Calculated properties

Calculations on half-Heusler RhHfAs in #216 with HSE06 yield a computed direct band gap of 0.99 eV, a computed band gap with SOC of 0.98 eV and a computed minimum direct band gap with spin-orbit coupling of 0.98 eV.

With HSE06, we obtain for In2CeLiCl6 in #12 a computed direct band gap of 4.01 eV.

With HSE06, we obtain for TaSrSbO6 in #163 a computed direct band gap of 4.96 eV, a computed band gap with SOC of 4.85 eV and a computed minimum direct band gap with spin-orbit coupling of 4.92 eV.

With r²SCAN+rVV10, we obtain for Pu3TeCl7 in #156 a computed direct band gap of 0.95 eV and a computed band gap with SOC of 0.76 eV.

Calculations on NpBa3NaO6 in #167 with HSE06 yield a computed direct band gap of 3.09 eV.

Calculations on SnHgCs2Cl6 in #225 with HSE06 yield a computed direct band gap of 2.10 eV, a computed band gap with SOC of 1.16 eV and a computed minimum direct band gap with spin-orbit coupling of 2.09 eV.

Calculations on orthorhombic Ag8GeS6 with PBE0 yield a computed direct band gap of 2.19 eV. Experimentally, it has a band gap of 1.39 eV (single crystal, photocurrent quantum yield spectra).

With r²SCAN+rVV10, we obtain for K2CaHgBr6 in R3 a computed direct band gap of 2.77 eV and a computed band gap with SOC of 2.54 eV.

Calculations on FeMnRb2Br6 in #12 with HSE06 yield a computed direct band gap of 3.42 eV.

Calculations on C26H42Cl4N4O in #1 with HSE06 yield a computed direct band gap of 4.06 eV and a computed band gap with SOC of 4.04 eV.

Calculations on ThCu2Ba2S5 in #12 with HSE06 yield a computed direct band gap of 1.83 eV, a computed band gap with SOC of 1.72 eV and a computed minimum direct band gap with spin-orbit coupling of 1.83 eV. Experiment gives it a band gap of 1.86 eV (single crystal, single-crystal optical measurement).

With HSE06, we obtain for FrSbP2O8 in #147 a computed direct band gap of 5.35 eV, a computed band gap with SOC of 5.12 eV and a computed minimum direct band gap with spin-orbit coupling of 5.28 eV.

With r²SCAN+rVV10, we obtain for InAuI4 in #82 a computed direct band gap of 1.77 eV and a computed band gap with SOC of 1.52 eV.

With HSE06, we obtain for GaTlRb2Br4 in #10 a computed direct band gap of 3.89 eV, a computed band gap with SOC of 3.71 eV and a computed minimum direct band gap with spin-orbit coupling of 3.79 eV.

Calculations on Cr3Sr8N8 in #12 with HSE06 yield a computed direct band gap of 0.54 eV.

With HSE06, we obtain for TiLiO2 in #70 a computed direct band gap of 1.21 eV.